DFT results

We ran PET-OMat-S (machine-learned potential) on AsGa3N4 [P3m1] and found that its lowest zone-center optical phonon frequency (negative if imaginary) is 48.86 cm^-1.
We ran PET-OMAD-S (machine-learned potential) on ZnCdTe2 [P-4m2, no. 115] and found that its transverse elastic wave velocity in the polycrystal is 1.767 km s⁻¹ and its Debye temperature (elastic) is 187.4 K.
We ran r²SCAN on Li2BeO2 [C2/c, no. 15] and found that its enthalpy of formation is -2.35 eV per atom.
We ran PBE+D3(BJ) on YTaBr5Cl3 [P1] and found that its ΔE_mix vs. P2 YTaCl8 and P2 YTaBr8 is 3.403 meV atom⁻¹.
We ran r2SCAN+U on NaCrO2(SO4) [C2/m, no. 12] and found that its mass density is 3.00 g/cm3 and its E_compound − E_competing phases is 51 meV atom⁻¹.
When Cr3MoO8 [P2, no. 3] (transition: Curie) is calculated with r2SCAN+U fit to orders, the spin-wave stiffness D from energy mapping is 87 meV Å².
In the lab, PbTe (Fm-3m) shows a Debye temperature of 135.2 K (rocksalt, overall value, powder X-ray diffraction). When B1 lead(II) telluride is calculated with GGA-PBEsol, the Debye temperature (elastic) is 185.9 K.
In experiments on CoF2 (rutile, P42/mnm), the ordered moment is 2.57 μB (powder, for Co, neutron diffraction). We ran r2SCAN+rVV10 on fluorite-type cobalt fluoride and found that its maximum on-site magnetic moment is 2.66 μB, its μ_0M_s is 0.00 T and its E(lowest non-FM order) − E(FM) is -16 meV per magnetic atom.
As measured, La2O3 (Ia-3) at ambient pressure has a volume of 18.62 Å³/atom (diffraction). When hexagonal La2O3 [P-3m1] (at 6 GPa) is calculated with GGA-PBEsol, the atomic volume is 15.3 A^3/atom.
When a crystal of GaP with beryllium doping of 10^19.22 per cm³, thermally annealed at 550 °C following 650 °C growth at anion share 0.57 under hydrogen at 10^−1 bar is calculated with VASP (PBEsol with hybrid band edges), the common logarithm of the number of holes per cubic centimeter is 18.63, the acceptor ionization energy is 0.0392 eV, the log₁₀ of the solute saturation concentration in cm⁻³ is 18.45 and the chemical potential excess over saturation is 0.138 eV.
When a two-dimensional structure of chromium(III) oxychloride [Pmmn, no. 59] (2 ML) is calculated with rVV10, the cleavage energy Ecl is 0.30 J/m2.
We ran PET-OMat-S (machine-learned potential) on Li2CuSb [F-43m, no. 216] ([111] axis strained uniaxially by +2%) and found that its atomic volume is 16.1 A^3/atom.
We ran r2SCAN+U+rVV10 on Cr2VO3(OH)3 [P212121] and found that its mass density is 4.44 g/cm3 and its E_compound − E_competing phases is -1 meV atom⁻¹.
We ran a learned potential, at 300 K with vibrations, on a structure that the potential relaxed and DFT didn't on K2Sr2PbO5 [P-1, no. 2] and found that its mean atomic volume at T = 300 K from a machine-learned force field with lattice vibrations is 16.65 A^3/atom.
As measured, TlTaS3 (Pnma) has an optical gap of 0.78 eV (at an unstated temperature). When TlTaS3 [Cmc21, no. 36] is calculated with HSE06, the calculated lowest direct bandgap is 1.55 eV.
When BaMgGe [P4/nmm, no. 129] is calculated with r²SCAN, the total magnetic moment per atom is 0.00 Bohr magnetons per atom.